Simulation summary

CAM-B3LYP gives AgIrS2 (R-3m) (on the lattice of NaIrS2) a calculated E_g (direct) of 4.355 eV.
SCAN predicts that Cd2ZnTe3 (P3m1) (-0.5% biaxial strain in the (0001) plane) has a calculated E_g (direct) of 0.939 eV.
HSE06 predicts that C3Y4 (I-43d) (at 4.5 GPa) has a calculated E_g (direct) of 0.982 eV.
SOGGA predicts that Pb6SSe3Te2 (Pmm2) (remark: doubtful: the gap is so narrow that the bands may be crossed or inverted) has a calculated E_g (direct) of 0.039 eV.
TASK gives W2MoSe4Te2 (P3m1) (+0.75% biaxial strain in the (0001) plane) a calculated E_g (direct) of 0.887 eV.
HSE06+D3(BJ) predicts that GaKSSe (R3m) has a calculated E_g (direct) of 2.365 eV.
PBEsol gives VRuAs (F-43m) (remark: doubtful: the gap is so narrow that the bands may be crossed or inverted) a calculated E_g (direct) of 1.148 eV.
BLYP+D3(BJ) gives BaO4Br2 (Ccce) a calculated E_g (direct) of 1.597 eV.
PBEsol+D3(BJ) predicts that ordered Hg0.2Zn0.8Te (R3m) (+3% uniaxial strain along [1-100], other dimensions held) has a calculated E_g (direct) of 0.178 eV.
PBEsol predicts that Ga2NP (Pmc2_1) has a calculated E_g (direct) of 0.204 eV.
M08-HX predicts that BaBiIO2 (I4mm) has a calculated E_g (direct) of 5.826 eV.
HSE06 gives CsH2IS (Pmma) (on the lattice of RbH2SI) a calculated E_g (direct) of 5.013 eV.
HISS gives BC4CuN4 (P-43m) (+1.2% biaxial strain in the (111) plane) a calculated E_g (direct) of 5.606 eV.
r²SCAN+D3(BJ)-ATM predicts that MgHgCdS3 (Imm2) has a calculated E_g (direct) of 1.475 eV.
PBEsol gives Al6N5P (P31m) (+1.2% biaxial strain in the (0001) plane) a calculated E_g (direct) of 3.091 eV.
PBEsol+D3(BJ) gives ordered ZnS0.5Se0.25Te0.25 (P3m1) (+1% uniaxial strain along [0001]) (remark: doubtful: the gap is so narrow that the bands may be crossed or inverted) a calculated E_g (direct) of 0.132 eV.
DD-r²SCANH gives ordered Sc0.5In0.25Al0.25N (R-3m) (-0.75% biaxial strain in the (0001) plane) a calculated E_g (direct) of 3.331 eV.
When unstrained GaN (2H, P63mc) is measured, the band gap is 3.39 eV (direct). HSE06 predicts that wurtzite GaN (P6_3mc) (+3% biaxial strain in the (10-10) plane) has a calculated E_g (direct) of 2.700 eV, a strain energy E_s of 25.21 meV atom⁻¹ and a half-trace of the in-plane stress tensor (compression negative) of 11.38 GPa.
HSE06 predicts that Cd7STe6 (R3m) has a calculated E_g (direct) of 1.214 eV.
evGW0@PBEsol gives Co2NbSb2Sc (Pmn2_1) a calculated E_g (direct) of 1.160 eV.
DSH+SOC gives C4H7I2NS2 (Cc) a calculated E_g (direct) of 4.115 eV.
rVV10 gives O7SeTe2 (Pmn2_1) a calculated E_g (direct) of 3.091 eV.
DD-RSH-CAM gives ordered K2CuAs0.5Sb0.5 (Amm2) (-2% uniaxial strain along [100]) a calculated E_g (direct) of 2.233 eV.
GW (G₀W₀@r²SCAN) gives a sheet of Ge2SeTe (-0.75% biaxial strain in its plane) a calculated E_g (direct) of 0.974 eV.
Experimentally, unstrained Ag2CdGeS4 (Pna21) has an optical gap of 2.32 eV (at an unstated temperature, by diffuse reflectance spectroscopy). B3LYP gives Ag2CdGeS4 (I-42m) (+2% uniaxial strain along [100]) a calculated E_g (direct) of 1.881 eV.
LAK predicts that ordered Ga0.625Al0.375P (P3m1) (on the lattice of Ga5Al3As8) has a calculated E_g (direct) of 2.000 eV.
sX-LDA gives a free-standing 2D crystal of O3Sn2 (R-3) (2 layers) a calculated E_g (direct) of 3.374 eV.
Measurements on unstrained AlN (wurtzite, P63mc) find a band gap of 6.2 eV (300 K, direct). HSE06 gives wurtzite AlN (P6_3mc) (-0.8% biaxial strain in the (11-20) plane) a calculated E_g (direct) of 5.702 eV.
optB88-vdW gives AgAlSe4Ti (I-4) a calculated E_g (direct) of 1.304 eV.
Experiment gives NbO4Sc (P2/c) an optical gap of 4.8 eV (from a fit with excitons, not a Tauc plot, at room temperature, by diffuse reflectance, on a powder). HSE06 predicts that NbO4Sc (I4_1/amd) has a calculated E_g (direct) of 5.175 eV.
HSE06 gives NiPtO3 (R-3) a calculated E_g (direct) of 3.657 eV and a largest on-site spin moment of 1.706 μ_B.
HSE06 predicts that C2LiO2 (C2/m) (-1% biaxial strain in the (010) plane) has a calculated E_g (direct) of 4.088 eV, a strain energy E_s of 0.692 meV atom⁻¹ and a half-trace of the in-plane stress tensor (compression negative) of -1.001 GPa.